Calculated properties

BaPtO₃ (barium platinate) (P6₃cm), temperature: 300
functional: Boltzmann equation in PET-MAD, on a structure that the potential relaxed and DFT didn't
ratio of coherences' conductivity κC to total lattice thermal conductivity at room temperature (Boltzmann equation, machine-learned force field): 4.28 %
τ_4ph⁻¹/τ_tot⁻¹ for heat-carrying phonons at room temperature (machine-learned potential, Boltzmann equation): 4.2 %
MLIP-BTE mean free path Λ50 at 50% thermal conductivity accumulation at room temperature: 26.6 nm
κL along a at room temperature (MLIP, BTE): 2.26 W/(m·K)
MLIP-based phonon thermal conductivity in the b direction at room temperature from Boltzmann transport theory: 2.26 W/(m·K)
lattice thermal conductivity along [001] at room temperature obtained by solving the BTE with MLIP force constants: 26.11 W/(m·K)

TlSeO4 (R-3)
functional: r2SCAN
calculated bandgap: 2.35 eV

ScGaS₃ (Pnma)
functional: r2SCAN
average on-site force constant of Sc: 141 N/m
average on-site force constant of Ga: 182 N/m
average on-site force constant of S: 137 N/m

HfCo4Pd (F-43m)
functional: r2SCAN
real dielectric function ε1(633 nm): -6.4
imaginary dielectric function ε2(633 nm): 18

CaLa₃Zn₂ (Pmc2₁)
functional: r2SCAN
volume-normalized absorption cross section of a small nanosphere in water (400–700 nm): 20 μm²/μm³
volume-normalized absorption cross section of a small nanosphere in water (700–1350 nm): 4.4 μm²/μm³

UIrGe (Pnma)
functional: r2SCAN
crystallographic density Dx: 14.63 g cm⁻³
energy above the lowest-energy combination of other phases: -104 meV per atom
cohesive energy: 6.25 eV atom⁻¹
total DOS at the Fermi energy: 0.49 per eV per atom

LaMoBO₆ (P2₁)
functional: r2SCAN
b-axis hole effective mass: 1.9 m₀
hole effective mass mh* at 2° from [100]: 10 m₀

BaNiO₂ (Cmcm)
functional: r2SCAN+U
αV/3 at room temperature: 15.1 10⁻⁶/K
thermodynamic Gruneisen parameter (300 K): 1.72
rate of pressure rise with temperature at constant volume at room temperature: 3.7 MPa/K
zero-point lattice expansion ΔV/V: 0.64 % of volume
average atomic volume at room temperature: 15.96 Å³/atom
density at room temperature: 5.93 g cm⁻³
experiment: volume 15.66 Å³/atom (diffraction)

MgHfCo₂ (Fm3̄m)
functional: r2SCAN
plasma frequency: 3.01 eV
RMS Fermi velocity: 3.66 ×10⁵ m/s
bulk resistivity × electron mean free path: 21.2 ×10⁻¹⁶ Ω m²

SrLa4P5 (Immm)
functional: r2SCAN+rVV10
resistivity–mean free path product along the worst axis: 42.1 ×10⁻¹⁶ Ω m²

SnVSbO₆ (P4₂nm), (110) face, outermost layer 3 O, subsurface Sn₂V₂Sb₂O₆
functional: r2SCAN+U
depth of empty surface states below the conduction band minimum: 0.21 eV
scalar surface stress ½ Tr f (positive if tensile): -0.3 N/m

NbSnS₂Se₂ (P3̄m1)
functional: HSE06+D3(BJ)
remark: without LO-TO splitting
top zone-centre optical mode: 383 cm⁻¹

zircon lutetium vanadate, (100) face, 7.0 Å thick
functional: HSE06
calculated minimum direct energy gap: 4.954 eV
experiment: bulk LuVO4 (I41/amd): band gap 3.79 eV (normal-incidence reflectance maximum)

Cs₂KPbF₈ (P2/m)
functional: r2SCAN
magnetic moment per atom: 0.08 μB/atom

Cr₃GaC₂ (P6₃/mmc)
functional: r2SCAN
Bader volume averaged over Cr sites: 9.1 Å³
Bader volume averaged over Ga sites: 17.9 Å³
Bader volume averaged over C sites: 10.2 Å³

Mg₃₀MnSnO₃₂ (P4/mmm)
functional: r2SCAN+U
calculated band-gap energy (incl. SOC): 2.13 eV

MoMnPt2 (P4/mmm)
functional: r2SCAN
largest spin magnetic moment in an atom-centered sphere: 4.01 Bohr magnetons

YCu3Ga2 (P63/mmc)
functional: r2SCAN
yttrium electric field gradient (Vzz): -2.79 ×10²¹ V/m²
EFG asymmetry parameter η at the Y site: 0.00
gallium electric field gradient (Vzz): 2.20 ×10²¹ V/m²
EFG asymmetry parameter η at the Ga site: 0.00
magnitude of the Ga quadrupole coupling constant: 9.08 MHz
highest pure quadrupole resonance frequency of gallium: 4.54 MHz

L12 VPd₃
functional: r2SCAN
remark: without LO-TO splitting
top zone-centre optical mode: 218 cm⁻¹

CsHoCoSe₃ (Cmcm)
functional: r2SCAN+rVV10
me*[001]: 1.4 m₀
electron effective mass along a: 3.4 m₀

Ag3CrF7 (Cmmm)
functional: r2SCAN+U
plasma frequency: 0.96 eV
RMS Fermi velocity: 1.10 ×10⁵ m/s
bulk resistivity × electron mean free path: 63.4 ×10⁻¹⁶ Ω m²
minimum plasma frequency: 0.84 eV
highest plasma frequency ωp in any direction: 1.16 eV
ρλ product along the best axis: 48.3 ×10⁻¹⁶ Ω m²

NbIrP (P6̄2m)
functional: r2SCAN
Nb 4d PDOS at EF (states/eV/Nb atom): 1.10
Ir 5d PDOS at EF (states/eV/Ir atom): 0.45
P 3p PDOS at EF (states/eV/P atom): 0.091

Na₆MoAs₄ (P6₃mc)
functional: r2SCAN+rVV10
hull distance: 0.0 meV per atom
cohesive energy: 2.80 eV atom⁻¹
crystallographic density Dx: 3.26 g cm⁻³

C₈H₁₀ClN₃O (P1̄)
functional: rVV10
calculated bandgap: 2.68 eV

Zr₆Sb₂As (Amm2)
functional: r2SCAN
magnitude of the As quadrupole coupling constant: 46.8 MHz
highest pure quadrupole resonance frequency of arsenic: 23.4 MHz

antiperovskite Mn₃PtN
functional: r2SCAN
average QTAIM charge of Mn: 1.05 e
average QTAIM charge of Pt: -1.53 e
average QTAIM charge of N: -1.63 e

C₆H₃Ag₂ClO₄S (P2₁/c)
functional: r2SCAN+rVV10
electron effective mass along the b axis: 0.97 m₀
me*[001]: 1.1 m₀

Sc₃AuO₆ (P1̄)
functional: r2SCAN
remark: doubtful: it includes the strain energy of another functional's geometry
formation enthalpy: -2.95 eV atom⁻¹

InGa₄Al₂Sb₇ (R3m)
functional: PBEsol
frequency of the lowest Γ-point optical mode (negative values denote imaginary frequencies): 24.18 cm⁻¹
average κL at room temperature: 12.97 W/(m·K)
isotropic average of the lattice thermal conductivity tensor at room temperature in the absence of isotopic disorder: 13.14 W/(m·K)

ZrNb₅ (Cmmm)
functional: r2SCAN
zirconium electric field gradient (Vzz): 2.06 ×10²¹ V/m²
EFG asymmetry parameter η at the Zr site: 0.53
magnitude of the Zr quadrupole coupling constant: 8.77 MHz
highest pure quadrupole resonance frequency of zirconium: 2.50 MHz

GaCr₅Se₈ (F4̄3m)
functional: r2SCAN
average phonon frequency of the Ga atoms: 161 cm⁻¹
average phonon frequency of the Cr atoms: 209 cm⁻¹
average phonon frequency of the Se atoms: 156 cm⁻¹

rhombohedral Sb (R-3m)
functional: vdW-DF3-opt2
incompressibility: 39 GPa
experiment: bulk modulus 38.3 GPa (measurement temperature between 1 and 300 K)